{"compound": "ferroelectric orthorhombic ZrO2", "system": "carbon substituting for zirconium", "method": "r²SCAN with HSE06 band edges", "remark": "further charges may be stable", "transition level above valence band (+4/+3) [eV]": 0.64, "transition level below conduction band (+4/+3) [eV]": 4.85, "transition level above valence band (+3/+1) [eV]": 0.75, "transition level below conduction band (+3/+1) [eV]": 4.75, "transition level above valence band (+1/0) [eV]": 0.94, "transition level below conduction band (+1/0) [eV]": 4.56}
{"compound": "trigonal Zn3Cd3Se5Te", "space_group": "P3m1", "method": "HSE06", "formation energy [eV/atom]": -0.75}
{"compound": "trigonal GaInLa", "space_group": "P3m1", "method": "r2SCAN", "electrons per atom (filled shells, In 5p)": 2.1, "band centre from the Fermi level (filled shells, In 5p) [eV]": -2.23, "electrons per atom (filled shells, Ga 4s)": 1.1, "band centre from the Fermi level (filled shells, Ga 4s) [eV]": -6.46, "electrons per atom (filled shells, Ga 4p)": 2.2, "band centre from the Fermi level (filled shells, Ga 4p) [eV]": -2.13}
{"compound": "monoclinic Al5Fe6V", "space_group": "P2/m", "method": "r2SCAN", "log moment slope with log volume": 3.32, "hydrostatic bulk modulus [GPa]": 114}
{"compound": "Ni2TiSn", "space_group": "Fm-3m", "method": "HSE06", "formation energy [eV/atom]": -0.50, "observed": "formation enthalpy = -187 kJ/mol (298 K, direct reaction calorimetry)"}
{"compound": "triclinic C18H13Cl2NO3", "space_group": "P-1", "method": "r²SCAN+rVV10", "mean Bader charge (C) [e]": 0.24, "mean Bader charge (H) [e]": 0.07, "mean Bader charge (O) [e]": -1.17, "mean Bader charge (N) [e]": -1.24, "mean Bader charge (Cl) [e]": -0.23}
{"compound": "Na3NdY2S6", "space_group": "C2/m", "method": "r2SCAN", "mean electron effective mass [m_e]": 0.57}
{"compound": "hexagonal MnRbH3", "space_group": "P6_3/mmc", "method": "r2SCAN", "mean electron effective mass [m_e]": 1.10}